At the PBE+D3(BJ) level, bismuth replacing sulfur (site 2 of 2) in hexagonal tungsten sulfide selenide (WSeS) (space group P-6m2, #187) (1 out of 12) (remark: doubtful) shows a net spin magnetisation per cell of 0.912 μB. According to DFT (r2SCAN), tetragonal Al1 Au1 Se4 Si1 (space group I-4, #82) has a crystal density of 5.40 g/cc, an energy above the lowest-energy combination of other phases of 71 meV per atom and an atomization energy per atom of 3.66 eV atom⁻¹. According to a calculation of effective masses (r²SCAN on HSE06's structure, without spin-orbit coupling), Ba2LuSbO6 (space group Fm-3m) has a hole effective mass in the lightest direction of 2.76 m_e, a hole effective mass in the heaviest direction of 2.76 m_e, a splitting between the top two valence bands at the VBM of 0.00 eV, a smallest splitting between the lowest and next conduction bands near the conduction band minimum of 0.84 eV, a minimum splitting between the top two valence bands near the VBM of 0.00 eV and an absolute CBM offset between spin channels of 0.00 eV. According to DFT (PBE), the (10-10) surface of MgAl (space group R-3m) (4.4 Å film) has a surface formation energy of 0.79 J/m^2. At the r²SCAN+rVV10 level, cubic caesium sulphide (Cs2S) (space group Fm-3m, #225) (spin polarisation off) shows a V/N of 43.8 A^3/atom. Experiment gives Cs2S (Pnma) a volume of 39.93 Å³/atom (diffraction). At the DFT (PBE) level, tetragonal Al1 Co2 Ta1 (space group P4/mmm, #123) (lattice parameters set to TaRu2Al values) shows a net spin moment of 0.51 μB/atom. Experiment gives unstrained Al1 Co2 Ta1 (L2_1, Fm-3m) a saturation moment per atom of 0.375 μB. At the DFT (r2SCAN) level, tetragonal Li1 Na2 Sn3 (space group I41/amd, #141) shows a r2SCAN plasma frequency of 3.37 eV, a ρ(300 K) for 8 nm × 8 nm wire from r2SCAN of 58.8 μΩ cm, a r2SCAN electron-phonon resistivity at 77 K in the Ziman approximation of 9.99 μΩ cm, a temperature coefficient of the phonon-limited resistivity at room temperature in r2SCAN of 0.347 % per K, an electron transport lifetime τtr at room temperature (Drude model, r2SCAN) of 9.0 fs and a ratio of the resistivity along the least conductive direction to that along the most conductive of 2.47. At the PBE+D3(BJ) level, an atomically thin sheet of monoclinic Ca1 Cd1 I4 (space group P2/m, #10) (2 ML) shows a cleaving energy of 0.21 J/m^2. According to rVV10, a sheet of 1T-HfSe2 (space group P-3m1) (1 layer) has an E_vac − E_CBM of 5.03 eV. At the anisotropic Eliashberg theory in PBEsol level, hexagonal Al1 Zn2 (space group P63/mmc, #194) shows a Tc (aniso. Eliashberg) of 0.3 K. At the DFT (r2SCAN) level, zinc-blende cadmium(II) selenide shows a formation energy of -0.75 eV atom⁻¹. Experiment gives CdSe (α (hexagonal), P63mc) a formation enthalpy of -136 kJ/mol (298 K). At the r²SCAN+rVV10 level, Cs2TlGaF6 (space group Fm-3m) shows a crystal density of 5.77 g/cc and an energy above the lowest-energy combination of other phases of -32 meV per atom. At the DFT (PBEsol) level, trigonal Al1 Ga1 N3 Y1 (space group P3m1, #156) shows a static dielectric constant κ of 65.8. According to hybrid DFT (HSE06), hexagonal Mo1 S2 Se2 W1 (space group P-6m2, #187) (-3% (0001) biaxial strain) has a computed minimum direct band gap of 1.435 eV. As measured, Mo1 S2 Se2 W1 (alloy, P63/mmc) has an optical gap of 1.74 eV (nanostructure, UV-Vis absorbance). According to DFT (r2SCAN), tetragonal C3 Hf1 Ta2 (space group I4/mmm, #139) has an electronic density of states near the Fermi level (within about 0.2 eV) of 0.275 states/eV per atom. At the r²SCAN+U level, pyrochlore Tl2Mn2O7 shows a formation energy of -1.43 eV atom⁻¹.